Simulation summary

r2SCAN predicts that orthorhombic Au6AgSb (Fmmm, No. 69) has a minimum Au–Au interatomic distance of 2.89 Å, a NN Ag–Au separation of 2.96 Å and a NN Au–Sb separation of 2.96 Å. r2SCAN predicts that monoclinic AlKSeS (C2, No. 5) has an average electronic part of the relative permittivity of 3.151 and a long-wavelength index of refraction (isotropic average) of 1.775. r2SCAN predicts that hexagonal Ga2Pt3Sr (P6/mmm, No. 191) has a formation energy of -0.9 eV/atom. HSE06 + SOC gives electron carriers in monoclinic GeSi2S6 (C2/c, No. 15) a thermopower S with 1e+18 carriers/cm³ at 300 K of -448 μV K⁻¹, a thermopower S with 1e+19 carriers/cm³ at 300 K of -256 μV K⁻¹, a thermopower S with 1e+20 carriers/cm³ at 300 K of -114 μV K⁻¹ and a thermopower S with 1e+21 carriers/cm³ at 300 K of -61 μV K⁻¹. r2SCAN+rVV10 with HSE06 band edges gives a N vacancy defect in monoclinic PtN2S2 (C2/m, No. 12) (μi fixed by the host's decomposition phases) a defect formation energy at mid-gap of 2.75 eV. PBEsol gives hexagonal Sn4Cu2Fe6Ho3 (P63mc, No. 186) (remark: 4f moments left out) a total magnetic moment per atom of 0.0 Bohr magnetons per atom. r2SCAN gives tetragonal ZnIrMg2Sr (P4/mmm, No. 123) a D(EF) with spin-orbit interaction of 0.44 per eV per atom. r2SCAN gives monoclinic Ba3NF3 (10-1) (P21/m, No. 11) (terminated by F over F and Ba, from the bulk band edges) a valence band maximum below the vacuum level of 2.7 eV. r2SCAN+rVV10 predicts that triclinic C12H9BrCl3NO (P-1, No. 2) has an E_above_hull of 266 meV atom⁻¹, a cohesion energy of 4.83 eV/atom and a mass density of 1.83 g/cm³. HSE06 + SOC predicts that electrons in RbSn2Br5 (I4/mcm) has a thermopower S with 1e+18 carriers/cm³ at 600 K of -553 μV K⁻¹, a thermopower S with 1e+19 carriers/cm³ at 600 K of -355 μV K⁻¹, a thermopower S with 1e+20 carriers/cm³ at 600 K of -164 μV K⁻¹ and a thermopower S with 1e+21 carriers/cm³ at 600 K of -78 μV K⁻¹. HSE06 predicts that tetragonal PbTl4Se3 (I4/mcm, No. 140) has a calculated smallest valence-to-conduction band separation at the same k-point of 0.07 eV and a calculated fundamental gap including spin–orbit effects of 0.00 eV. When PbTl4Se3 (tetragonal, P4/ncc) is measured, the band gap is 0.34 eV (single crystal, ellipsometry / UV-vis diffuse reflectance). HSE06 gives tavorite LiFe(SO4)F (P-1) a calculated bandgap of 4.2 eV. r2SCAN+rVV10 predicts that tetragonal BiCu2Ba7 (P4bm, No. 100) (remark: the magnetic order is undecided) has a total magnetic moment per atom of 0.1 Bohr magnetons per atom. HSE06 gives cubic OsPuBa2O6 (Fm-3m, No. 225) a calculated bandgap of 0.2 eV. r2SCAN gives cubic MoKCs2F6 (Fm-3m, No. 225) a volume of 19 Å^3/atom. r2SCAN gives B2 CdCa a position of the reflectivity dip of 640 nm and a reflectance R(λ_dip) of 33 %. r2SCAN+U predicts that triclinic NbMnF6 (P-1, No. 2) has a mean Bader basin volume V_Bader of Mn of 10.0 Å³, a mean Bader basin volume V_Bader of Nb of 10.5 Å³ and a mean Bader basin volume V_Bader of F of 16.0 Å³. r2SCAN predicts that BaAl2ZrO6 (I4/mmm) has a mass density of 5.94 g/cm³, an energy above the lowest-energy combination of other phases of 241 meV atom⁻¹ and a cohesion energy of 6.41 eV/atom. r2SCAN predicts that tetragonal Y5PSe4 (I4/mmm, No. 139) has an interband ε2 at 3 eV of 2.7 and an interband ε2 at 5 eV of 7.4. r2SCAN gives tetragonal Au5Pd4 (I4/mmm, No. 139) a K0 of 169 GPa. r2SCAN+rVV10 gives TlSrCuCl4 (P21/m) a Vzz(Cu) of 2.53 ×10²¹ V/m², an EFG asymmetry (Cu) of 0.66, a Cu NQCC (absolute value) of 13.5 MHz and a highest ν_NQR(Cu) of 7.20 MHz. r2SCAN predicts that orthorhombic Fe5CrV6 (Immm, No. 71) has a mean Bader basin volume V_Bader of V of 10.9 Å³, a mean Bader basin volume V_Bader of Cr of 13.8 Å³ and a mean Bader basin volume V_Bader of Fe of 14.8 Å³. r2SCAN predicts that tetragonal Pt2Pd2Ni (I4/mmm, No. 139) has a max. atomic moment of 1.11 Bohr magnetons, a Js of 0.37 T, a magnitude of the spin polarization at the Fermi level of 45 % and a magnetic energy difference ΔE = E_other − EFM (lowest-energy other order) of 11 meV per magnetic atom. r2SCAN+U predicts that monoclinic NiK2Cl2F2 (C2/m, No. 12) has a magnetic moment at the Ni site of 1.67 Bohr magnetons and a magnetic moment at the Cl site of 0.07 Bohr magnetons.